Simulation summary

MoNiSi [Cmcm] by r2SCAN -> modulus of elasticity in shear 145.6 GPa, elastic modulus 370 GPa
CaHfH4 [R-3m] by r2SCAN -> volume 10.2 Å3/atom
FrLaO2 [R3m] by HSE06, of the electrons alone, at long wavelengths -> optical anisotropy Δn 0.051, n 1.958
LaAcAl2O6 [Pmma] by r2SCAN -> mass density 7.65 g/cm3, decomposition energy (negative if stable) 4 meV per atom, cohesive energy (E_coh) 6.77 eV per atom
Ta2W3C4 [P63/mmc] by r2SCAN -> volume 11.4 Å3/atom
AlB2-type yttrium diboride [P6/mmm], biaxially strained by -3.6% in the (0001) plane by PBEsol -> volume 11.2 Å3/atom; vs experiment: unstrained YB2 (P6/mmm): volume = 11.98 Å³/atom (diffraction)
BGaIn2Ir3 [Amm2] by r2SCAN -> formation energy from the elements -0.32 eV per atom
HfCo2Si2 [I4/mmm] by PBEsol -> N(E) within ~0.4 eV of EF 0.554 states/eV per atom, G_VRH 114.7 GPa, aggregate Young's modulus Y (VRH) 290.3 GPa, second-order elastic constant C11 327.7 GPa, second-order elastic constant C12 140.8 GPa, second-order elastic constant C13 142.2 GPa
AsGdSe [P4/nmm] by r2SCAN -> largest atomic magnetic moment 7.01 Bohr magnetons, saturation magnetic polarisation Js 0.00 T, Fermi-level spin polarization magnitude 0.0 %, magnetic energy difference ΔE = E_other − EFM (lowest-energy other order) -4 meV per magnetic atom
chalcopyrite silver aluminium telluride by r2SCAN+rVV10 -> electron effective mass 0.13 m_0
NSn2Ti6 [P-3m1] by PBEsol -> mass density 6.32 g/cm3, electronic density of states at the Fermi level N(EF) 1.01 per eV per atom
Cl6TeTl2 [Fm-3m] by a fit to the RPA's screening (on r2SCAN's bands) -> inverse screening radius 1.23 Å⁻¹
MgZnSn [F-43m] by LDA -> bulk modulus K 61 GPa
NbS2Se2W [Cm], nanosheet, layer count 4 by r2SCAN+D3(BJ) -> energy of cleavage 0.57 J/m^2
Mo2S3Se [C2/m], nanosheet, layer count 2 by PBE+D3(BJ) -> energy of cleavage 0.54 J/m^2
As2GaLi3 [Cmce] by r2SCAN -> mass density 3.68 g/cm3, decomposition energy (negative if stable) -34 meV per atom, cohesive energy (E_coh) 2.95 eV per atom